First-principles data

According to PBEsol+DMFT at 600 K, paramagnetic, Mn2GeO4 (space group Pbam) (double counting: following, kelvin: 600) has a paramagnetic bandgap Eg calculated with DMFT of 3.2 eV, a largest PM-state long-lived site magnetic moment along one axis calculated with DMFT of 4.8 μB and a maximum DMFT instantaneous local moment √⟨m_z²⟩ of 4.86 μB.
At the GGA-PBEsol level, NbAl (space group I41/amd) shows a basal-plane ρλ of 18.25 10⁻¹⁶ Ω m² and a ρλ product along [001] of 8.435 10⁻¹⁶ Ω m².
At the r2SCAN+rVV10 level, PbWO4 (space group P2/c) shows a ΔEf of -2.08 eV atom⁻¹. Experiment gives PbWO4 (I41/a) a formation enthalpy of -1121 kJ/mol, or -1.937 eV/atom (298 K, Kubaschewski's thermochemical tables).
According to r2SCAN+rVV10, ScIBr (space group C2/m) (spin-restricted) has a ΔEf of -1.50 eV atom⁻¹.
At the r2SCAN+U level, Co2OCl2 (space group Fddd) shows an energy of the lowest non-ferromagnetic order relative to the ferromagnetic state of -49 meV per magnetic atom.
At the GGA-PBE level, the (10-10) surface of TiNbAlC (space group P-3m1) (8.0 Å film) shows a WF of 3.91 eV.
According to PET-OMAD-S (machine-learned potential), zinc-blende BeS (ε = +1% along [110], all other strain components zero) has a strain energy per atom of 0.793 meV atom⁻¹ and a σ (uniaxial, tension positive) of 1.798 GPa.
At the HSE level, AgPb4O4Cl (space group P4/n) shows a computed bandgap energy of 3.02 eV.
According to GGA-PBE, ZnTe (space group F-43m) (uniaxially strained by +3% along [111]) has a V/N of 29.8 Å³ per atom. Measurements on unstrained ZnTe (F-43m) find a volume of 28.22 Å³/atom (diffraction).
At the r2SCAN+rVV10 with independent particles and HSE06's gap, where absorption reaches 1 per μm level, Zn3In2Se6 (space group R3) shows a photon energy at α = 1 × 10⁴ cm⁻¹ of 1.97 eV.
According to r²SCAN, LiPr2OsO6 (space group P21/c) has a mass per unit volume of 7.75 g/cc and a formation energy ΔEcp relative to the most competing phases of -50 meV atom⁻¹.
At the r2SCAN+U level, Na5V2N2F10 (space group P-1) shows a mass per unit volume of 2.55 g/cc and a formation energy ΔEcp relative to the most competing phases of 110 meV atom⁻¹.